DFT results

Formula, Symmetry, Method, Average volume per atom [Å³ per atom], observed
NiGa, P213, r2SCAN, 12.2, NiGa (Pm-3m): volume = 12.09 Å³/atom (diffraction)
Ag2Mg6Zn, P-3m1, r2SCAN, 19.1, -
CoNi7, Im-3m, r2SCAN, 10.6, -
AgSrZn2, R3m, r2SCAN, 23.6, -